Crystal, Symmetry, Method, Remark, Energy of formation [eV/atom], experiment
Ba2CuTaTe5, Pm, DFT (r2SCAN), -, -1.06, -
trigonal Cs3CuCd2Br9, #164, r²SCAN+rVV10, -, -1.33, -
monoclinic K2ThSeS2, #12, r²SCAN+rVV10, -, -1.94, -
triclinic Rb2Sn4O7, #2, DFT (r2SCAN), -, -1.71, -
cubic FeIrSn, #216, DFT (r2SCAN), -, -0.12, -
triclinic ordered AuBr0.5Cl1.5, #2, r²SCAN+rVV10, -, -0.28, -
orthorhombic Rb4SnPbAs4, #23, DFT (r2SCAN), -, -0.49, -
orthorhombic CoPdNi, #44, MACE-MPA-0 (machine-learned potential), -, 0.05, -
tetragonal Fe2CrAl, #123, DFT (r2SCAN), -, 0.05, -
C15 ZrMo2, Fd-3m, PBE0, -, -0.13, "formation enthalpy -17.4 kJ/mol (powder, high-temperature direct synthesis calorimetry)"
monoclinic Pd3TeS5, #8, vdW-DF-cx, -, -0.33, -
TiNiSi4, F222, DFT-LDA, doubtful: it includes the strain energy of another functional's geometry, -0.27, -
L12 ScAl3, Pm-3m, r²SCAN0, -, -0.50, "formation enthalpy -174 kJ/mol (L12 ordered cubic, 300 K)"
tetragonal YZrAs, #139, DFT (r2SCAN), -, -1.13, -
orthorhombic Cs2PtCl2Br2, #25, DFT-LDA, doubtful: it includes the strain energy of another functional's geometry, -1.45, -
orthorhombic Zr6PdZn5, #71, DFT (r2SCAN), -, -0.33, -
trigonal Ba3CaU2O9, #164, r²SCAN+U, -, -3.46, -
rhombohedral NaMn3I8, #166, r²SCAN+U+rVV10, -, -0.83, -
tetragonal MgPt4PdSb, #123, MS-B86bl, -, -0.51, -
rhombohedral Pb2ZrNbO6, #160, DFT (r2SCAN), -, -2.41, -
rhombohedral AgIrS2, #166, SCAN, doubtful: it includes the strain energy of another functional's geometry, -0.26, -
Li2PbMgCl6, R3, DFT (r2SCAN), -, -1.86, -
tetragonal Zr2TiNi, #99, hybrid DFT (HSE06), doubtful: it includes the strain energy of another functional's geometry, -0.12, -
monoclinic TiW, #11, DFT (r2SCAN), -, 0.03, -